* Zr₂O in P3̄1m: r2SCAN meta-GGA volume 16 Å³ per atom
* β-Sn in I41/amd: LAK volume 30 Å³ per atom [experimental value: volume 27.05 Å³/atom (diffraction)]
* Pt2Rh3Al5 in P4/mmm: MACE-MPA-0 (machine-learned potential) volume 14 Å³ per atom
* TbFe₂Ge₂ in I4/mmm: r2SCAN meta-GGA volume 17 Å³ per atom